Crystal  Symmetry  System  Functional  Remark  Result  experimental value
WC-type molybdenum mononitride (MoN)  P-6m2  -  PBEsol+DMFT  -  Sommerfeld coefficient γ 3.032 mJ/(mol K²)  -
Cu2CdSnTe2S2  Fmm2  -  r2SCAN+rVV10  -  S_vib at 50 K 54.4 J/(mol K); S_vib at 100 K 129.6 J/(mol K); S_vib at 200 K 240.8 J/(mol K); S_vib at 298 K 314.4 J/(mol K); S_vib at 600 K 449.6 J/(mol K); S_vib at 1000 K 550.4 J/(mol K)  -
Tb4MgGa6Al6  Im-3m  -  r2SCAN, quasi-harmonic to first order, at constant pressure, with the electrons' part, if any  -  constant-pressure heat capacity Cp at 300 K computed with the r2SCAN functional 411 J/(mol K)  -
Sc5Sn3  P63/mcm  -  r2SCAN  -  formation energy relative to the convex hull 0.0 meV atom⁻¹; cohesive energy Ec 4.49 eV atom⁻¹; DOS at EF 0.62 per eV per atom; band-structure Sommerfeld coefficient γ_band 11.76 mJ/(mol K²); D_calc 5.15 g/cm3; DFT+SOC formation energy -0.754 eV atom⁻¹  -
Hf3Pd12Zn  P4/mmm  -  r2SCAN  -  formation energy relative to the convex hull 0.0 meV atom⁻¹; cohesive energy Ec 5.13 eV atom⁻¹; DOS at EF 0.36 per eV per atom; band-structure Sommerfeld coefficient γ_band 13.6 mJ/(mol K²); D_calc 12.57 g/cm3; DFT+SOC formation energy -0.765 eV atom⁻¹  -
TiCuGa  P-6m2  -  r2SCAN  -  formation energy relative to the convex hull 8 meV atom⁻¹; cohesive energy Ec 4.18 eV atom⁻¹; DOS at EF 0.62 per eV per atom; band-structure Sommerfeld coefficient γ_band 4.41 mJ/(mol K²); D_calc 6.98 g/cm3  -
YbU(PO4)2  C2  -  r2SCAN+U  -  formation energy relative to the convex hull 0.0 meV atom⁻¹; DOS at EF 0.88 per eV per atom; band-structure Sommerfeld coefficient γ_band 25.0 mJ/(mol K²); D_calc 6.60 g/cm3  -
Nb2Ga3  P4/m  -  r2SCAN  -  formation energy relative to the convex hull 65 meV atom⁻¹; cohesive energy Ec 4.61 eV atom⁻¹; DOS at EF 0.47 per eV per atom; band-structure Sommerfeld coefficient γ_band 5.60 mJ/(mol K²); D_calc 8.08 g/cm3  -
Y4Mg5Co2  P2/m  -  r2SCAN  -  formation energy relative to the convex hull 66 meV atom⁻¹; cohesive energy Ec 3.19 eV atom⁻¹; DOS at EF 0.70 per eV per atom; band-structure Sommerfeld coefficient γ_band 18.0 mJ/(mol K²); D_calc 3.64 g/cm3  -
Gd5Si3  P63/mcm  -  r2SCAN  -  formation energy relative to the convex hull 8 meV atom⁻¹; cohesive energy Ec 4.99 eV atom⁻¹; DOS at EF 0.27 per eV per atom; band-structure Sommerfeld coefficient γ_band 5.12 mJ/(mol K²); D_calc 7.07 g/cm3  density = 7.212 g/cm³ (X-ray)
CeEuTe6  Amm2  -  r2SCAN+rVV10  -  formation energy relative to the convex hull 13 meV atom⁻¹; cohesive energy Ec 3.80 eV atom⁻¹; DOS at EF 0.77 per eV per atom; band-structure Sommerfeld coefficient γ_band 14.56 mJ/(mol K²); D_calc 7.02 g/cm3; DFT+SOC formation energy -1.080 eV atom⁻¹  -
LaGaAl3  I4mm  -  r2SCAN  -  formation energy relative to the convex hull 0.0 meV atom⁻¹; cohesive energy Ec 3.98 eV atom⁻¹; DOS at EF 0.50 per eV per atom; band-structure Sommerfeld coefficient γ_band 5.85 mJ/(mol K²); D_calc 4.65 g/cm3  -
Sc5SiS4  I4/m  -  a learned potential, quasi-harmonic to first order, at constant pressure, without any electrons' part, on a structure that the potential relaxed and DFT didn't  -  heat capacity at constant pressure at 300 K by a learned potential 226 J/(mol K)  -
Ta5Ru6Al  Immm  -  r2SCAN  -  formation energy relative to the convex hull 61 meV atom⁻¹; cohesive energy Ec 7.27 eV atom⁻¹; DOS at EF 0.64 per eV per atom; band-structure Sommerfeld coefficient γ_band 18.2 mJ/(mol K²); D_calc 13.91 g/cm3; DFT+SOC formation energy -0.511 eV atom⁻¹  -
CsCaBi  P4/nmm  -  ab initio molecular dynamics (r2SCAN, at a learned potential's melting point)  -  enthalpy of fusion from ab initio molecular dynamics 75.6 kJ/mol; volume of the solid at the calculated melting point from ab initio molecular dynamics 52.93 Å^3/atom; melt density from ab initio molecular dynamics at the calculated melting temperature 3.46 g/cm3; electronic DOS at EF of the melt from ab initio molecular dynamics at the calculated melting temperature 0.26 per eV and atom  -
niobium diboride (NbB2)  I41/amd  spin-orbit: if heavy  r2SCAN with the coupling to phonons  -  Sommerfeld constant from r2SCAN with any spin-orbit coupling correction included 3.91 mJ/(mol K²)  NbB2 (P6/mmm): Sommerfeld coefficient = 2.22 mJ/(mol K²) (roughly, below 10 K, by relaxation calorimetry, on a polycrystal)
CaLaS2  P4/mmm  -  r2SCAN  -  lowest Γ-point phonon frequency excluding acoustic modes (imaginary reported as negative) 113.0 cm^-1; direction-averaged CLTE at 300 K 11.73 10⁻⁶/K; basal-plane linear expansion coefficient α⊥ at 300 K 11.53 10⁻⁶/K; αc at 300 K 12.13 10⁻⁶/K; mode-averaged Grüneisen parameter at T = 300 K 1.619; Cp at 300 K 95.40 J/(mol K)  -
amorphous P13Te76Se11  -  -  r2SCAN+rVV10  a learned potential made the glass  lattice vibrational entropy at 300 K 5.79 k_B per atom; zero-point energy per atom 21.0 meV atom⁻¹  -
YAuGeS3  Pnma  -  r2SCAN  -  CV at 50 K 52.2 J/(mol K); CV at 100 K 93.6 J/(mol K); CV at 200 K 128.4 J/(mol K); CV at 298 K 139.2 J/(mol K); CV at 600 K 147.0 J/(mol K); CV at 1000 K 148.8 J/(mol K)  -
amorphous (B2O3)0.438(P2O5)0.215(SiO2)0.347  -  -  r2SCAN+rVV10  a learned potential made the glass  lattice vibrational entropy at 300 K 1.61 k_B per atom; zero-point energy per atom 118 meV atom⁻¹  -
La4AuGa  P21/m  -  r2SCAN  -  formation energy relative to the convex hull 85 meV atom⁻¹; cohesive energy Ec 4.14 eV atom⁻¹; DOS at EF 0.96 per eV per atom; band-structure Sommerfeld coefficient γ_band 13.50 mJ/(mol K²); D_calc 7.49 g/cm3; DFT+SOC formation energy -0.488 eV atom⁻¹  -
CaLa2Au2  P4/mbm  -  r2SCAN  -  formation energy relative to the convex hull 6 meV atom⁻¹; cohesive energy Ec 4.10 eV atom⁻¹; DOS at EF 1.21 per eV per atom; band-structure Sommerfeld coefficient γ_band 14.20 mJ/(mol K²); D_calc 8.16 g/cm3; DFT+SOC formation energy -0.763 eV atom⁻¹  -
Co-substituted NiSn (1 of 10 Ni sites)  -  -  r2SCAN  -  ΔV/V on formation from the elements -10.9 %; enthalpy of formation -0.237 eV/atom; energy with respect to the most stable combination of other phases 0.012 eV/atom  -
Y2RhSi2  P4/mbm  -  PBEsol+DMFT  -  Sommerfeld coefficient γ 6.115 mJ/(mol K²)  -
ScIrSn  P-62m  -  r2SCAN  -  formation energy relative to the convex hull 0.0 meV atom⁻¹; cohesive energy Ec 5.66 eV atom⁻¹; DOS at EF 0.45 per eV per atom; band-structure Sommerfeld coefficient γ_band 3.15 mJ/(mol K²); D_calc 10.47 g/cm3; DFT+SOC formation energy -0.847 eV atom⁻¹  -
In2Ga2AlAs5  I-4m2  -  PET-OMAD-S (machine-learned potential)  -  lowest Γ-point phonon frequency excluding acoustic modes (imaginary reported as negative) 43.78 cm^-1; direction-averaged CLTE at 300 K 3.976 10⁻⁶/K; mode-averaged Grüneisen parameter at T = 300 K 0.458; Cp at 300 K 233.7 J/(mol K); S_298.15 361.4 J/(mol K)  -
Sc3SbTe2  Immm  -  r2SCAN+rVV10  -  formation energy relative to the convex hull 42 meV atom⁻¹; cohesive energy Ec 4.68 eV atom⁻¹; DOS at EF 0.62 per eV per atom; band-structure Sommerfeld coefficient γ_band 8.82 mJ/(mol K²); D_calc 5.62 g/cm3; DFT+SOC formation energy -1.263 eV atom⁻¹  -
Nb2PtGa  P21/m  -  r2SCAN  -  formation energy relative to the convex hull 80 meV atom⁻¹; cohesive energy Ec 5.87 eV atom⁻¹; DOS at EF 0.59 per eV per atom; band-structure Sommerfeld coefficient γ_band 5.52 mJ/(mol K²); D_calc 11.49 g/cm3; DFT+SOC formation energy -0.520 eV atom⁻¹  -
Ti8CoAl2  Immm  -  r2SCAN  -  formation energy relative to the convex hull 90 meV atom⁻¹; cohesive energy Ec 4.69 eV atom⁻¹; DOS at EF 0.72 per eV per atom; band-structure Sommerfeld coefficient γ_band 18.6 mJ/(mol K²); D_calc 4.57 g/cm3  -
YRhIrGe2  I-4m2  -  r2SCAN  -  formation energy relative to the convex hull 3 meV atom⁻¹; cohesive energy Ec 5.79 eV atom⁻¹; DOS at EF 0.39 per eV per atom; band-structure Sommerfeld coefficient γ_band 4.60 mJ/(mol K²); D_calc 10.07 g/cm3; DFT+SOC formation energy -0.891 eV atom⁻¹  -
CuPdAs  P4/nmm  -  PBEsol+DMFT  -  Sommerfeld coefficient γ 3.207 mJ/(mol K²)  -
HfVS4  C2/m  using the HfSnS4 cell parameters  PBEsol+DMFT  -  Sommerfeld coefficient γ 61.08 mJ/(mol K²)  -